Calculated properties

With r²SCAN+rVV10, we obtain for MnNiAs (space group P4/nmm) a maximum magnetic moment on an individual atom of 3.75 Bohr magnetons, a magnetisation μ_0M of 0.00 T, a magnitude of the spin polarization at the Fermi level of 0.0 % and an energy of the lowest non-ferromagnetic order relative to the ferromagnetic state of -55 meV per magnetic atom. Calculations on NdMnGeH (space group P4/nmm) with r2SCAN yield a mean atomic volume of 16.7 Å^3/atom. Calculations on LaPuZn2 (space group P4/mmm) with r2SCAN yield a maximum magnetic moment on an individual atom of 5.20 Bohr magnetons, a magnetisation μ_0M of 0.00 T, a magnitude of the spin polarization at the Fermi level of 0.0 % and an energy of the lowest non-ferromagnetic order relative to the ferromagnetic state of -14.2 meV per magnetic atom. Calculations on BaPS3 (space group P2_1/c) with PBE yield a ρ of 3.24 g/cm3, an E_hull (compound itself excluded from the hull) of -58 meV/atom and a cohesive energy (E_coh) of 4.11 eV/atom. With r2SCAN, we obtain for LiMgPdSi (space group F-43m) a smallest principal plasma frequency ħω_p of 6.53 eV, a solar-weighted absorptance of a planar surface of 34 %, a plasmonic FOM (−Re ε/Im ε) at 633 nm of 1.83, a reflectivity R(λ = 633 nm) of 64 % and a luminous transmittance in daylight (10 nm film) of 88 %. With r²SCAN+rVV10, we obtain for CaCd2ZnPo4 (space group I-42m) a net magnetic moment μ of 0.00 μB/atom. Calculations on zinc-blende InP (space group F-43m) (at 2 GPa) with r2SCAN yield a mean atomic volume of 25.0 Å^3/atom. As measured, InP (F-43m) at ambient pressure has a volume of 25.27 Å³/atom (diffraction). Calculations on RbAlO2 (space group Fd-3m) with time-dependent LDA yield a position of the main maximum of −Im(1/ε) in TD-DFT of 23.1 eV. Calculations on LiAl7Si2N10 (space group P2_1) with r2SCAN yield a CBM effective mass of 0.46 m_e. With PBE, we obtain for the point defect Al_B in w-BN (1 in 24) a calculated largest gap near E_F of 5.196 eV and a calculated HOMO-LUMO gap of 5.196 eV. Measurements on undoped BN (h-BN, P63/mmc) find a band gap of 6.1 eV. Calculations on CaNiH3 (space group Pm-3m) with r2SCAN yield a heat of formation of -0.52 eV/atom. Calculations on KPt2As2 (space group C2/m) with r²SCAN+rVV10 yield a mean atomic volume of 22.6 Å^3/atom. With PET-OMAD-S (machine-learned potential), we obtain for Ti2NbB6 (space group R-3m) a polycrystalline shear wave velocity of 6.492 km/s and an elastic Debye temperature θ_D of 1034 K. Calculations on a sheet of β-GaS (space group P63/mmc) (3 layers) with PBE+rVV10L yield an E_vac − E_CBM of 4.00 eV. With HSE06, we obtain for Rb2BrF3 (space group C2/m) a calculated minimum direct band gap of 5.05 eV. Calculations on InSbO4 (space group Cmmm) with r2SCAN yield a ρ of 6.76 g/cm3, an E_hull (compound itself excluded from the hull) of 24 meV/atom and a cohesive energy (E_coh) of 4.42 eV/atom. Experimentally, InSbO4 (tetragonal, P42/mnm) has a density of 6.89 g/cm³ (calculated from lattice parameters). With WC, we obtain for Ni3B (space group Pnma) (at 12 GPa) a density of states within about 0.4 eV of the Fermi energy of 0.840 states/eV per atom. Calculations on TiTaSiGe (space group Pmmm) with PBE yield a lattice parameter a of 3.615 Å, a b-axis lattice constant of 4.663 Å, a c lattice constant of 7.575 Å, a ρ of 8.571 g/cm3, an average nearest-neighbor distance ⟨d_NN⟩ of 2.603 Å and a min. Ge–1NN distance of 2.586 Å. Calculations on GaTiO3I (space group R-3) with r2SCAN yield a ρ of 3.78 g/cm3, an E_hull (compound itself excluded from the hull) of 29 meV/atom and a cohesive energy (E_coh) of 5.23 eV/atom. Calculations on TiMoS2Se2 (space group P3m1) (+1.5% biaxial strain in the (0001) plane) with GFN1-xTB (tight binding) (remark: doubtful: it relaxed to a cell whose proportions differ from the given one's by over 8%) yield a calculated energy band gap of 0.07 eV. Calculations on CuI7 (space group Cm) with r²SCAN+rVV10 yield a net magnetic moment μ of 0.00 μB/atom. With r²SCAN+rVV10, we obtain for PbI2 (space group Pnma) a ρ of 6.32 g/cm3, an E_hull (compound itself excluded from the hull) of 21 meV/atom and a cohesive energy (E_coh) of 2.71 eV/atom. In the lab, PbI2 (P-3m1) shows a density of 6.2 g/cm³ (300 K) and a cohesive energy of 2.02 eV per atom (heats of formation). With PBE+D3(BJ), we obtain for a freestanding sheet of ScSbSe2Te (space group R3m) (2 layers) a cleavage energy E_cl of 0.57 J m⁻². With r²SCAN+rVV10, we obtain for Ba2ZnH2 (space group I4/mmm) a smallest principal plasma frequency ħω_p of 1.95 eV, a solar-weighted absorptance of a planar surface of 60 %, a plasmonic FOM (−Re ε/Im ε) at 633 nm of 0.00 and a reflectivity R(λ = 633 nm) of 28 %. With HSE06, we obtain for KCaAs (space group F-43m) a heat of formation of -0.77 eV/atom. Calculations on Y2MgPd2 (space group P4/mbm) with r2SCAN yield a mean atomic volume of 22.2 Å^3/atom. Calculations on TmAgTe2 (space group P3m1) (gap: HSE06, wavelength: 589, thickness: 500) with PBE with independent particles and HSE06's gap, where absorption reaches 1 per μm (remark: by direct transitions alone, 0.87 eV above the indirect gap) yield an E(α = 1 μm⁻¹) of 2.60 eV. Calculations on Cd3Se (space group P4/mmm) with r2SCAN yield a mean atomic volume of 25.1 Å^3/atom. Calculations on the (100) surface of defect chalcopyrite MgGa2Se4 with r²SCAN+rVV10 yield a VBM depth below vacuum (semi-local functional) of 6.92 eV and a surface electron affinity (semilocal DFT) of 4.32 eV. Calculations on Li2GeSiO5 (space group P1) (gap: G0W0) with the Bethe-Salpeter equation (on r²SCAN's bands) yield a lowest singlet exciton binding energy from the Bethe–Salpeter equation of 1.418 eV, an energy of the first bright exciton relative to the lowest singlet exciton of 0.000 meV, a splitting between the lowest singlet and the first non-dark singlet of 0.000 meV, a total oscillator strength density of the lowest-lying bright exciton of 0.69 per nm³, an oscillator strength of the first bright exciton along its strongest polarization direction of 2.1 per nm³ and a singlet–triplet energy gap ΔE_ST of 418.7 meV. With PBE, we obtain for CdI2-type PdTe2 (at 2 GPa) a density of states within about 0.2 eV of the Fermi energy of 0.498 states/eV per atom and an average Fermi velocity of 6.551 10⁵ m/s. With PBE, we obtain for sudburyite (PdSb) (space group P63/mmc) a mean atomic volume of 21.2 Å^3/atom. Experiment gives PdSb (P63/mmc) a volume of 20.10 Å³/atom (diffraction).